Simulation summary

Al2PN (P-4m2); DFT-LDA; directionally averaged linear coefficient of thermal expansion (CTE) at room temperature 3.530 ppm/°C; overall Grueneisen parameter (T = 300 K) 0.636; heat capacity at constant pressure (300 K) 75.44 J/(mol K); standard entropy at 298.15 K 66.44 J/(mol K)
CsCl-type RhAl, P = 3 GPa; PET-OMAD-S (machine-learned potential); directionally averaged linear coefficient of thermal expansion (CTE) at room temperature 9.028 ppm/°C; overall Grueneisen parameter (T = 300 K) 1.934; heat capacity at constant pressure (300 K) 45.06 J/(mol K); standard entropy at 298.15 K 49.70 J/(mol K)
tetragonal ordered Hf₀.₅Ti₀.₅N (No. 123); PET-OMAD-S (machine-learned potential); directionally averaged linear coefficient of thermal expansion (CTE) at room temperature 5.500 ppm/°C; overall Grueneisen parameter (T = 300 K) 1.491; heat capacity at constant pressure (300 K) 38.58 J/(mol K); standard entropy at 298.15 K 38.46 J/(mol K)
rock-salt BaS (No. 225); PET-OMAD-S (machine-learned potential); directionally averaged linear coefficient of thermal expansion (CTE) at room temperature 13.08 ppm/°C; overall Grueneisen parameter (T = 300 K) 1.381; heat capacity at constant pressure (300 K) 48.94 J/(mol K); standard entropy at 298.15 K 80.84 J/(mol K) [experimental value: linear thermal expansion coefficient = 12 10⁻⁶/K (cubic, 298 to 1273 K), heat capacity = 49.38 J/(mol K) (295 K, low-temperature calorimetry), standard entropy = 78.4 J/(mol K) (298.15 K, low-temperature calorimetry)]
cubic ordered Al₀.₇₅In₀.₂₅ (No. 221); DFT (PBEsol); directionally averaged linear coefficient of thermal expansion (CTE) at room temperature 26.68 ppm/°C; overall Grueneisen parameter (T = 300 K) 2.436; heat capacity at constant pressure (300 K) 25.48 J/(mol K); standard entropy at 298.15 K 37.26 J/(mol K)
fcc Au, P = 4.5 GPa; DFT (PBEsol); directionally averaged linear coefficient of thermal expansion (CTE) at room temperature 12.04 ppm/°C; overall Grueneisen parameter (T = 300 K) 2.960; heat capacity at constant pressure (300 K) 25.41 J/(mol K); standard entropy at 298.15 K 46.08 J/(mol K) [experimental value: Au (Fm-3m) at ambient pressure: linear thermal expansion coefficient = 14.2 10⁻⁶/K (annealed), Grüneisen parameter = 2.95 (295 K, thermodynamic definition), heat capacity = 25.2 J/(mol K) (293 K, pure), standard entropy = 11.318 cal/(mol K) (298.16 K)]
Cs3RbF4 (Pm-3m); PET-OMAD-S (machine-learned potential); directionally averaged linear coefficient of thermal expansion (CTE) at room temperature 37.52 ppm/°C; overall Grueneisen parameter (T = 300 K) 1.775; heat capacity at constant pressure (300 K) 205.84 J/(mol K); standard entropy at 298.15 K 368.00 J/(mol K)
zinc-blende ZnS (F-43m); DFT-LDA; directionally averaged linear coefficient of thermal expansion (CTE) at room temperature 5.988 ppm/°C; overall Grueneisen parameter (T = 300 K) 0.782; heat capacity at constant pressure (300 K) 44.82 J/(mol K); standard entropy at 298.15 K 57.08 J/(mol K) [experimental value: linear thermal expansion coefficient = 6.7 10⁻⁶/K (cubic), Grüneisen parameter = -0.14 (zincblende, low-temperature limit, from thermal expansion), heat capacity = 45.8 J/(mol K) (cubic, 300 K), standard entropy = 57.7 J/(mol K) (cubic, 298 K)]
tetragonal ordered Zr₀.₅Ti₀.₅N (No. 123); PET-OMAD-S (machine-learned potential); directionally averaged linear coefficient of thermal expansion (CTE) at room temperature 8.167 ppm/°C; overall Grueneisen parameter (T = 300 K) 2.099; heat capacity at constant pressure (300 K) 39.00 J/(mol K); standard entropy at 298.15 K 35.64 J/(mol K)
cubic Mg₈Pb₃Ge (No. 221); DFT (PBEsol); directionally averaged linear coefficient of thermal expansion (CTE) at room temperature 18.14 ppm/°C; overall Grueneisen parameter (T = 300 K) 1.483; heat capacity at constant pressure (300 K) 290.3 J/(mol K); standard entropy at 298.15 K 434.9 J/(mol K)
cubic ordered Sr₀.₂₅Ca₀.₇₅ (No. 221); PET-OMAD-S (machine-learned potential); directionally averaged linear coefficient of thermal expansion (CTE) at room temperature 22.42 ppm/°C; overall Grueneisen parameter (T = 300 K) 1.140; heat capacity at constant pressure (300 K) 24.98 J/(mol K); standard entropy at 298.15 K 44.73 J/(mol K)
zinc-blende BeS (F-43m); PET-OMAD-S (machine-learned potential); directionally averaged linear coefficient of thermal expansion (CTE) at room temperature 5.740 ppm/°C; overall Grueneisen parameter (T = 300 K) 0.752; heat capacity at constant pressure (300 K) 36.38 J/(mol K); standard entropy at 298.15 K 30.68 J/(mol K) [experimental value: heat capacity = 34 J/(mol K) (298 K), standard entropy = 33.5 J/(mol K) (cubic, 298 K)]